First-principles data

With r2SCAN+rVV10, we obtain for PbSe in Cm a vibrational contribution to the entropy at 50 K of 23.8 J/(mol K), a vibrational contribution to the entropy at 100 K of 49.4 J/(mol K), a vibrational contribution to the entropy at 200 K of 81.0 J/(mol K), a vibrational contribution to the entropy at 298 K of 100.2 J/(mol K), a vibrational contribution to the entropy at 600 K of 134.8 J/(mol K) and a vibrational contribution to the entropy at 1000 K of 160.2 J/(mol K). Measurements on PbSe (clausthalite, Fm-3m) find a standard entropy of 97.9 J/(mol K) (298 K). Calculations on Co₈Mg in I4/mmm with r2SCAN yield a convex hull distance ΔE_hull of 74 meV atom⁻¹, a cohesive energy of 4.32 eV per atom, a density of states at the Fermi level of 0.60 per eV per atom, a bare Sommerfeld coefficient of 12.78 mJ/(mol K²) and a crystal density of 8.02 g cm⁻³. With r2SCAN, we obtain for Ca₁₀O₂₄P₆Se in P3̄ a vibrational contribution to the entropy at 50 K of 49 J/(mol K), a vibrational contribution to the entropy at 100 K of 201 J/(mol K), a vibrational contribution to the entropy at 200 K of 517 J/(mol K), a vibrational contribution to the entropy at 298 K of 775 J/(mol K), a vibrational contribution to the entropy at 600 K of 1345 J/(mol K) and a vibrational contribution to the entropy at 1000 K of 1829 J/(mol K). Calculations on Co₃Pt₂W₃ in Pmm2 with PBEsol+DMFT yield a γ_el of 66.048 mJ/(mol K²). With r2SCAN, we obtain for AsCoSc in P2₁/m a convex hull distance ΔE_hull of 153 meV atom⁻¹, a cohesive energy of 4.78 eV per atom, a density of states at the Fermi level of 0.43 per eV per atom, a bare Sommerfeld coefficient of 3.03 mJ/(mol K²) and a crystal density of 6.57 g cm⁻³. Calculations on Ta₃W₅ in Im3̄m with PET-MAD, by thermodynamic integration yield a T_m (universal MLIP) of 2669 K, a latent heat of fusion (universal MLIP) of 393.6 kJ/mol and a relative volume change upon melting from a universal machine-learning interatomic potential of 5.6 %. Calculations on ordered Hf₀.₇₅Zr₀.₂₅Pd₃ in P4/mmm with r2SCAN yield a convex hull distance ΔE_hull of 19 meV atom⁻¹, a cohesive energy of 5.48 eV per atom, a density of states at the Fermi level of 0.18 per eV per atom, a bare Sommerfeld coefficient of 1.68 mJ/(mol K²), a crystal density of 12.48 g cm⁻³ and a heat of formation with spin-orbit effects included of -0.853 eV per atom. With r2SCAN, we obtain for Ge₃Mo₅ in I4/mcm a vibrational contribution to the entropy at 50 K of 15.2 J/(mol K), a vibrational contribution to the entropy at 100 K of 68.8 J/(mol K), a vibrational contribution to the entropy at 200 K of 170.4 J/(mol K), a vibrational contribution to the entropy at 298 K of 241.6 J/(mol K), a vibrational contribution to the entropy at 600 K of 376.0 J/(mol K) and a vibrational contribution to the entropy at 1000 K of 476.8 J/(mol K). Calculations on AlMnSr₂Te₅ in Cmc2₁ with r2SCAN+rVV10 yield a convex hull distance ΔE_hull of 73 meV atom⁻¹, a cohesive energy of 3.75 eV per atom, a density of states at the Fermi level of 0.21 per eV per atom, a bare Sommerfeld coefficient of 4.50 mJ/(mol K²), a crystal density of 5.18 g cm⁻³ and a heat of formation with spin-orbit effects included of -1.121 eV per atom. With PBEsol+DMFT, we obtain for Co3Ni5Al4 in P3m1 a γ_el of 64.85 mJ/(mol K²). With r2SCAN, we obtain for Al₂CS in I4̄2d a C_V at 50 K of 4.8 J/(mol K), a C_V at 100 K of 23.6 J/(mol K), a C_V at 200 K of 55.2 J/(mol K), a C_V at 298 K of 72.4 J/(mol K), a C_V at 600 K of 90.8 J/(mol K) and a C_V at 1000 K of 96.4 J/(mol K). With r2SCAN, we obtain for SrPdGeN in P4/nmm a convex hull distance ΔE_hull of 0.0 meV atom⁻¹, a cohesive energy of 4.43 eV per atom, a density of states at the Fermi level of 0.24 per eV per atom, a bare Sommerfeld coefficient of 2.24 mJ/(mol K²) and a crystal density of 6.50 g cm⁻³. With PBEsol+DMFT, we obtain for CoGa₂Ni in P4/mmm a γ_el of 12.492 mJ/(mol K²). With a learned potential, quasi-harmonic to first order, at constant pressure, on a structure that the potential relaxed and DFT didn't, we obtain for spinel Cr₂O₄Zn a C_p at room temperature (MLIP) of 126.7 J/(mol K). When Cr2O4Zn (Fd-3m) is measured, the heat capacity is 143.36 J/(mol K) (298 K). With r2SCAN+rVV10, we obtain for amorphous Ge24In20Te56 (remark: a learned potential made the glass) a S_vib at room temperature of 5.69 k_B per atom and an E_ZPE of 19.3 meV atom⁻¹. Calculations on Ir₃La in R3̄m with r2SCAN yield a convex hull distance ΔE_hull of 4 meV atom⁻¹, a cohesive energy of 6.91 eV per atom, a density of states at the Fermi level of 0.81 per eV per atom, a bare Sommerfeld coefficient of 7.64 mJ/(mol K²), a crystal density of 16.02 g cm⁻³ and a heat of formation with spin-orbit effects included of -0.586 eV per atom. In the lab, it shows a Sommerfeld coefficient of 11.52 mJ/(mol K²) (at a low temperature, from the heat capacity, on a polycrystal). Calculations on Ca₃Cu₄Ga₂ in C2/m with r2SCAN yield a convex hull distance ΔE_hull of 63 meV atom⁻¹, a cohesive energy of 3.30 eV per atom, a density of states at the Fermi level of 0.53 per eV per atom, a bare Sommerfeld coefficient of 11.16 mJ/(mol K²) and a crystal density of 4.82 g cm⁻³. With r2SCAN, we obtain for Ag₆Ba₁₂Zn in Im3̄ a convex hull distance ΔE_hull of 41 meV atom⁻¹, a cohesive energy of 2.42 eV per atom, a density of states at the Fermi level of 0.92 per eV per atom, a bare Sommerfeld coefficient of 41.2 mJ/(mol K²) and a crystal density of 4.76 g cm⁻³. Calculations on In₃Sb in Pmmm with r2SCAN+rVV10 yield a convex hull distance ΔE_hull of 145 meV atom⁻¹, a cohesive energy of 2.64 eV per atom, a density of states at the Fermi level of 0.38 per eV per atom, a bare Sommerfeld coefficient of 3.64 mJ/(mol K²), a crystal density of 7.27 g cm⁻³ and a heat of formation with spin-orbit effects included of 0.046 eV per atom. Calculations on ordered Mg₀.₅Zn₄.₅Ag in R3̄m with r2SCAN yield a convex hull distance ΔE_hull of 13 meV atom⁻¹, a cohesive energy of 1.78 eV per atom, a density of states at the Fermi level of 0.18 per eV per atom, a bare Sommerfeld coefficient of 2.52 mJ/(mol K²) and a crystal density of 7.49 g cm⁻³. Calculations on In₄Te₃ in Pnnm with r2SCAN+rVV10 yield a vibrational contribution to the entropy at 50 K of 79.1 J/(mol K), a vibrational contribution to the entropy at 100 K of 168.0 J/(mol K), a vibrational contribution to the entropy at 200 K of 278.6 J/(mol K), a vibrational contribution to the entropy at 298 K of 346.5 J/(mol K), a vibrational contribution to the entropy at 600 K of 466.9 J/(mol K) and a vibrational contribution to the entropy at 1000 K of 555.8 J/(mol K). With r2SCAN, we obtain for HoPdZn in P6̄2m a C_V at 50 K of 36.3 J/(mol K), a C_V at 100 K of 60.3 J/(mol K), a C_V at 200 K of 70.8 J/(mol K), a C_V at 298 K of 72.9 J/(mol K), a C_V at 600 K of 74.4 J/(mol K) and a C_V at 1000 K of 74.7 J/(mol K). Calculations on Co₃CrS₄ in P4̄3m with PBEsol+DMFT yield a γ_el of 21.656 mJ/(mol K²). With PBEsol+DMFT, we obtain for FeIn₂Si in P6₃/mmc a γ_el of 24.852 mJ/(mol K²). Calculations on GaNa₄Np₃S₈ in R3̄m with r2SCAN yield a convex hull distance ΔE_hull of 79 meV atom⁻¹, a cohesive energy of 4.39 eV per atom, a density of states at the Fermi level of 0.28 per eV per atom, a bare Sommerfeld coefficient of 10.4 mJ/(mol K²), a crystal density of 5.12 g cm⁻³ and a heat of formation with spin-orbit effects included of -1.618 eV per atom. With r2SCAN, we obtain for BaCuNiRh in R3m a convex hull distance ΔE_hull of 13 meV atom⁻¹, a cohesive energy of 4.11 eV per atom, a density of states at the Fermi level of 0.44 per eV per atom, a bare Sommerfeld coefficient of 4.16 mJ/(mol K²) and a crystal density of 7.19 g cm⁻³. With PBEsol+DMFT, we obtain for the (100) surface of YRh2B2C in I4/mmm (3.7 Å film) a γ_el of 5.052 mJ/(mol K²). Calculations on Co3Zn10 in Fmm2 with r2SCAN yield a convex hull distance ΔE_hull of 14 meV atom⁻¹, a cohesive energy of 2.27 eV per atom, a density of states at the Fermi level of 0.31 per eV per atom, a bare Sommerfeld coefficient of 9.5 mJ/(mol K²) and a crystal density of 8.06 g cm⁻³. Calculations on MnAu3Zn4 in I4/mmm with r2SCAN yield a convex hull distance ΔE_hull of 28 meV atom⁻¹, a cohesive energy of 2.63 eV per atom, a density of states at the Fermi level of 0.22 per eV per atom, a bare Sommerfeld coefficient of 4.08 mJ/(mol K²), a crystal density of 12.24 g cm⁻³ and a heat of formation with spin-orbit effects included of -0.216 eV per atom. With r2SCAN, we obtain for Hf2ZrCo in Pnma a convex hull distance ΔE_hull of 78 meV atom⁻¹, a cohesive energy of 5.93 eV per atom, a density of states at the Fermi level of 1.24 per eV per atom, a bare Sommerfeld coefficient of 11.68 mJ/(mol K²), a crystal density of 10.74 g cm⁻³ and a heat of formation with spin-orbit effects included of -0.147 eV per atom. With r2SCAN, harmonic, at constant volume, we obtain for NTaTi in P4/nmm a lattice specific heat at 298 K in the harmonic approximation (r2SCAN) of 59.1 J/(mol K). With PBEsol+DMFT, we obtain for BGaTi₃ in Pm3̄m a γ_el of 9.025 mJ/(mol K²).